{"compound": "CoRuSi₂Zr", "space_group": "No. 119", "method": "r2SCAN meta-GGA", "crystal density [g/cm3]": 7.062, "mean NN distance [Å]": 2.431, "unit cell dimension a [Å]": 3.885, "c lattice constant [Å]": 9.577, "⟨d⟩ from the Co site to its 4 NNs [Å]": 2.292}
{"compound": "AgP₂SbSe₆", "space_group": "No. 4", "method": "r2SCAN meta-GGA", "crystal density [g/cm3]": 4.89, "energy relative to competing phases [meV/atom]": 23, "energy of cohesion [eV atom⁻¹]": 2.91}
{"compound": "NaCl-type calcium monosulfide", "system": "+1% uniaxial strain along [001]", "method": "PBE+D4", "mh* (harmonic average over directions) [m_e]": 0.496, "strain energy Es [meV/atom]": 0.820, "uniaxial normal stress (compression negative) [GPa]": 1.234}
{"compound": "Ga₃Pt₂", "space_group": "No. 164", "method": "DFT (PBEsol)", "volume [Å³ per atom]": 16.3, "expt.": "volume 15.95 Å³/atom (diffraction)"}
{"compound": "Cu₃S₃Y", "space_group": "No. 148", "method": "DFT (PBE)", "net magnetic moment μ [μB per atom]": 0.00}
{"compound": "Cu₂Ga", "space_group": "No. 139", "method": "DFT (PBEsol)", "lowest ω_opt(Γ) (< 0 if imaginary) [cm^-1]": 168.9}
{"compound": "In₃Se₄Tl", "space_group": "No. 97", "method": "r2SCAN meta-GGA", "calculated band gap [eV]": 0.59}
{"compound": "CaMg₂P₂", "space_group": "No. 164", "system": "start: r²SCAN", "method": "GW (G0W0 from r2SCAN)", "calculated band gap [eV]": 2.62}
{"compound": "BiBr₃O₃Y₂", "space_group": "No. 129", "method": "HSE06 hybrid DFT", "calculated minimum direct band gap [eV]": 3.45}
{"compound": "B1 calcium monoselenide", "system": "+2.4% biaxial strain in the (001) plane, other dimensions held", "method": "GW (G0W0 from PBE)", "calculated minimum direct band gap [eV]": 4.517, "expt.": "unstrained CaSe (NaCl structure, Fm-3m): smallest direct gap 4.9 eV (2 K, at X)"}
{"compound": "EuO₈P₂Zr", "space_group": "No. 12", "method": "r2SCAN meta-GGA", "volume [Å³ per atom]": 13.9}
{"compound": "ordered LiTa₀.₅Nb₀.₅O₃", "space_group": "No. 146", "system": "Ta-site Mo, 1 in 4", "method": "DFT-LDA", "remark": "doubtful: it includes the strain energy of another functional's geometry", "substitution energy [eV]": 3.67}